First-principles data

Q: What does vdW-DF2 give for A15 V3Ir?
A: The formation energy is -0.47 eV atom⁻¹.

Q: What does r²SCAN+rVV10 give for Hf1 S6 Zr1 [Pm] (at 600 kelvin)?
A: The a-axis κph within one 100 nm crystallite is 3.3 W/(m K), the phonon thermal conductivity in the b direction inside one 100 nm grain is 6.6 W/(m K) and the lattice contribution to the thermal conductivity along c within one grain of size 100 nm is 0.50 W/(m K).

Task: estimate the r2SCAN meta-GGA result for MgSnGe2O6 [C2/c].
Answer: electric field gradient Vzz at Mg -3.32 ×10²¹ V/m², EFG asymmetry (Mg) 0.83, magnitude of CQ(Mg) 16.0 MHz, frequency of the uppermost Mg NQR line 4.35 MHz, electric field gradient Vzz at Sn -25.3 ×10²¹ V/m² and EFG asymmetry (Sn) 0.19

Task: estimate the r2SCAN meta-GGA result for a Pb_Ti center in Ni4 Ti3 [R-3] (1/12 substitution) (remark: doubtful: the cells may differ in a second way, such as a distortion that only some of them made, so their differences needn't come from the stated change).
Answer: density of electronic states g(E) within roughly 0.4 eV on either side of the Fermi level 0.677 states/eV per atom

Q: What does r2SCAN meta-GGA give for Ca3 Rh2 Zn4 [C2/m]?
A: The abs. cross section per particle volume (small sphere in water, 400–700 nm) is 23 μm²/μm³ and the abs. cross section per particle volume (small sphere in water, 700–1350 nm) is 5.8 μm²/μm³.

Task: estimate the r²SCAN+rVV10 result for K2AcBiTe4 [P2/m].
Answer: convex hull distance ΔE_hull 19 meV per atom, energy of cohesion 3.51 eV atom⁻¹, density 5.50 g/cm3 and ΔHf (incl. SOC) -1.190 eV atom⁻¹

Task: estimate the r2SCAN meta-GGA result for Fe15 Ir1 [Pm-3m].
Answer: formation energy -0.05 eV atom⁻¹

Q: What does r²SCAN+U give for NaBa2Fe3O7 [P-421m]?
A: The largest site-resolved magnetic moment is 3.76 μB, the Js is 0.00 T and the E(lowest non-FM order) − E(FM) is -145 meV per magnetic atom.

Q: What does r²SCAN+rVV10 give for C14H17N5 [P-1]?
A: The first-neighbor distance r(H–N) is 1.02 Å, the first-neighbor distance r(C–H) is 1.08 Å, the first-neighbor distance r(C–N) is 1.31 Å and the nearest-neighbour spacing d(C–C) is 1.38 Å.

Task: estimate the r²SCAN+rVV10 with HSE06 band edges result for a film of CdSiAs2(110) on Ca3WO6(010).
Answer: valence band lineup (CdSiAs2 measured from Ca3WO6) 3.27 eV and conduction band lineup (CdSiAs2 measured from Ca3WO6) 0.107 eV

Task: estimate the r²SCAN+U result for C2 Cl1 Co1 Na3 O6 [Fd-3].
Answer: rms atomic displacement of sodium per Cartesian direction at 298 K 0.120 Å, rms atomic displacement of cobalt per Cartesian direction at 298 K 0.087 Å, rms atomic displacement of carbon per Cartesian direction at 298 K 0.084 Å, rms atomic displacement of oxygen per Cartesian direction at 298 K 0.105 Å and rms atomic displacement of chlorine per Cartesian direction at 298 K 0.142 Å

Task: estimate the r2SCAN meta-GGA result for gamma-sodium aluminate.
Answer: centre wavenumber of the strongest Raman band 439 cm-1, % of total integrated Raman intensity in the dominant peak 50, absolute Raman scattering efficiency of the strongest line 18 ×10⁻⁹ per cm per sr, spectrally integrated Raman efficiency (all bands) 36 ×10⁻⁹ per cm per sr and average ion-clamped dielectric constant 2.48

Task: estimate the r2SCAN meta-GGA result for ScTaO4 [I41md].
Answer: self-trapping energy EST for electrons 0.27 eV and separation between the self-trapped electron level and the bottom of the conduction band 0.79 eV

Q: What does rVV10 give for Pb2P2Te5 [P-3m1]?
A: The GH is 25.77 GPa, the VRH Young's modulus is 64.38 GPa, the c11 is 80.37 GPa, the c12 is 20.43 GPa, the c13 is 31.74 GPa and the c33 is 57.50 GPa.

Task: estimate the r2SCAN meta-GGA result for P1 Se1 U1 [P4/nmm].
Answer: total DOS at the Fermi energy calculated with SOC 0.60 per eV per atom

Task: estimate the r²SCAN+U result for gadolinium cuprate (Gd2CuO4) [I4/mmm].
Answer: formation energy -2.95 eV atom⁻¹

Q: What does r2SCAN meta-GGA give for Ba1 P1 Pd2 Sb1 [I4/mmm] (remark: metallic, and in good metals electrons carry most of the heat)?
A: The B/G is 1.85, the vl is 4.19 km/s, the shear-wave speed cs is 2.35 km/s, the Debye-averaged speed of sound is 2.61 km/s, the θD is 277 K and the κ_min is 0.63 W/(m K).

Q: What does r2SCAN meta-GGA give for Al1 Co2 Zr6 [Immm]?
A: The plasma frequency is 1.53 eV, the square root of the mean-square Fermi velocity is 1.51 ×10⁵ m/s, the λ × ρ0 is 34.4 ×10⁻¹⁶ Ω m², the minimum plasma frequency is 1.43 eV, the maximum plasma energy ħω_p is 1.65 eV and the resistivity scaling figure of merit ρλ for the best axis is 30.9 ×10⁻¹⁶ Ω m².

Q: What does r²SCAN with HSE06 band edges give for the interface between crystalline V3ScN4 and amorphous HfO2, with 7 O/nm² at the interface (remark: a learned potential made the glass; doubtful)?
A: The ΦBp is 4.226 eV.

Q: What does r²SCAN+rVV10 give for aluminum tantalum oxide glass (Ta/(Al+Ta) = 0.49) (remark: a learned potential made the glass; this method failed its lab check; its conductivities tend to be low)?
A: The kAF (T = 300 K) is 0.756 W/(m K) and the coefficient of thermal diffusivity at 300 K is 0.335 mm²/s.

Task: estimate the HSE06 hybrid DFT result for Ca1 Ce1 H6 Re1 [F-43m].
Answer: theoretical minimum vertical gap between the valence and conduction bands 2.90 eV

As measured, PbSbO2I (alloy, I4/mmm) has a band gap of 2.48 eV (UV/Vis diffuse reflectance).
Q: What does HSE06+D3 give for PbSbO2I [Cmcm]?
A: The theoretical minimum vertical gap between the valence and conduction bands is 2.68 eV, the theoretical SOC-corrected band gap is 2.23 eV, the density is 7.79 g/cm3 and the energy above the convex hull of competing phases is -54 meV per atom.

Task: estimate the r2SCAN meta-GGA result for As2 Au1 Y1 [Cmce].
Answer: per-atom electron population of the occupied Y(4d) states 2.1, per-atom electron population of the occupied Au(5d) states 9.7, DOS-weighted average of E − EF over occupied Au 5d states -4.51 eV, per-atom electron population of the occupied As(4s) states 1.6, DOS-weighted average of E − EF over occupied As 4s states -10.92 eV and per-atom electron population of the occupied As(4p) states 3.6

Q: What does HSE06 on a learned potential's paths give for vacancy-mediated Bi self-diffusion in Au1 Bi1 O3 [Pbcm] (ion charge: 3, path: the easiest)?
A: The Em is 2.24 eV.